Simulation summary

compound & symmetry & case & method & remark & result & expt. \\
\hline
YMn2C2 & Fddd & - & r2SCAN+SOC & - & anisotropy constant K 0.46 MJ/m³ & - \\
Sc$_{4}$ZrAg$_{3}$ & P4/mmm, No. 123 & - & LDA & - & density of states within about 0.4 eV of the Fermi energy 1.143 states/eV per atom & - \\
MgHg$_{3}$Cl$_{8}$ & R$\bar{3}$m, No. 166 & - & r2SCAN+rVV10 & - & shortest Mg–Cl bond length 2.53 angstrom; shortest Hg–Cl bond length 2.65 angstrom & - \\
Nb$_{2}$Zn$_{3}$Al$_{3}$ & Pmmm, No. 47 & - & r2SCAN & - & absorption cross section per particle volume (C$_{abs}$/V) for a small sphere immersed in water, 400 to 700 nm 13 μm²/μm³; absorption cross section per particle volume (C$_{abs}$/V) for a small sphere immersed in water, 700 to 1350 nm 7.9 μm²/μm³ & - \\
barium zinc oxysulfide (BaZnOS) & P6$_{3}$mc, No. 186 & - & r2SCAN & - & G 26 GPa; Young's modulus E 69 GPa & - \\
6H-Ba$_{3}$Cr$_{2}$WO$_{9}$ & P6$_{3}$/mmc, No. 194 & - & r2SCAN+U and PBEsol+U & - & static dielectric constant κ 19 & - \\
B20 CoSi & P213 & Ni substituting for Si, 1 in 16 & MACE-MPA-0 (machine-learned potential) & - & substitution energy 1.2 eV & - \\
TaTiSiC3 & P3m1 & - & optB88-vdW & - & cell volume per atom 13 Å³/atom & - \\
Fm-3m Ca(100) on I4/mmm Ba2SnO4(001) & - & - & r2SCAN+rVV10 & this method failed a lab check: work of separation & W$_{sep}$ 0.630 J m-2 & - \\
RhPtSb$_{2}$ & P$\bar{3}$m1, No. 164 & - & r2SCAN & - & ⟨V$_{Bader}$⟩(Rh) 17.8 Å3; ⟨V$_{Bader}$⟩(Pt) 21.1 Å3; ⟨V$_{Bader}$⟩(Sb) 20.4 Å3 & - \\
CsZnBP$_{2}$O$_{8}$ & P$\bar{1}$, No. 2 & - & r2SCAN & - & energy above the ground-state hull 0.0 meV per atom; crystal binding energy relative to isolated atoms 5.33 eV atom⁻¹; calculated density 3.54 g/cm^3 & density = 3.545 g/cm³ (triclinic, calculated from X-ray cell) \\
TlCuPSe3 & P21/c & - & HSE06 & - & computed minimum vertical gap between the valence and conduction bands 2.12 eV; computed electronic band gap E$_{g}$ with SOC included 1.97 eV & - \\
Be$_{2}$GeS$_{4}$ & Pmn2$_{1}$, No. 31 & - & r2SCAN & - & G 44 GPa; Young's modulus E 104 GPa & - \\
TiCrC$_{2}$ & R$\bar{3}$m, No. 166 & - & r2SCAN & - & formation energy per atom -0.4 eV atom⁻¹ & - \\
CsPdI$_{2}$Br$_{6}$ & C2, No. 5 & - & r2SCAN+rVV10 & - & conduction-band effective mass 1.60 m_e & - \\
CaMgSi2O6 & C2/c & - & r2SCAN & - & main component V$_{zz}$ of the EFG tensor at Ca 2.48 ×10²¹ V/m²; EFG asymmetry parameter η at the Ca site 0.03; size of the Ca NMR quadrupolar coupling C$_{Q}$ 2.45 MHz; Ca NQR frequency ν$_{NQR}$ (highest line) 0.524 MHz; main component V$_{zz}$ of the EFG tensor at Mg -3.83 ×10²¹ V/m²; EFG asymmetry parameter η at the Mg site 0.08 & field gradient asymmetry = 0.75 (for Mg, by magic-angle-spinning NMR, on a powder) \\
CuC$_{4}$ONH$_{7}$Cl & C2/m, No. 12 & - & r2SCAN+rVV10 & - & ⟨V$_{Bader}$⟩(N) 8.5 Å3; ⟨V$_{Bader}$⟩(H) 6.1 Å3; ⟨V$_{Bader}$⟩(Cu) 13.2 Å3; ⟨V$_{Bader}$⟩(C) 9.0 Å3; ⟨V$_{Bader}$⟩(O) 19.8 Å3; ⟨V$_{Bader}$⟩(Cl) 30.6 Å3 & - \\
Ca$_{6}$Cu$_{2}$Sn & Immm, No. 71 & - & r2SCAN & - & N(E$_{F}$) with SOC 0.50 per eV per atom & - \\
Zr4BN & Imma & - & r2SCAN & - & ⟨V$_{Bader}$⟩(Zr) 18.9 Å3; ⟨V$_{Bader}$⟩(B) 17.6 Å3; ⟨V$_{Bader}$⟩(N) 12.7 Å3 & - \\
Lu(SeO$_{3}$)F & P2$_{1}$/m, No. 11 & Cl dopant on an O site, 2e position (0.08, 0.25, 0.47), grown under conditions most conducive to this defect & r2SCAN with HSE06 band edges & - & ΔH$_{f}$ (E$_{F}$ = E$_{VBM}$ + E$_{g}$/2) 2.03 eV & - \\
Fe$_{2}$RhPt$_{6}$ & C2/m, No. 12 & - & r2SCAN & - & shortest Fe–Pt bond length 2.69 angstrom; minimum Pt–Pt interatomic distance 2.70 angstrom; shortest Rh–Pt bond length 2.70 angstrom & - \\
Sr$_{2}$ZnO$_{3}$ & Pnma, No. 62 & O vacancy, 4c site (0.17, 0.25, 0.77), most favorable growth conditions for this defect & r2SCAN with HSE06 band edges & further charges may be stable & ΔH$_{f}$ (E$_{F}$ = E$_{VBM}$ + E$_{g}$/2) 1.02 eV & - \\
NiGaS$_{2}$ & I2$_{1}$2$_{1}$2$_{1}$, No. 24 & calculated at 300 K & r2SCAN & - & phononic part of the thermal conductivity 3.8 W/m·K; lattice thermal conductivity κ$_{pure}$ of isotopically pure material 3.9 W/m·K; lattice thermal conductivity κ$_{L}$ for 100 nm grains 2.6 W/m·K; phonon thermal diffusivity 1.9 mm²/s; isochoric heat capacity Cv 2.06 MJ/(m³ K); heat-capacity-weighted relative anharmonic linewidth (% of phonon frequency) 1.8 & - \\
yellow-phase CsSnI3 & Pnma & - & HSE06 & - & computed energy band gap 2.7 eV & - \\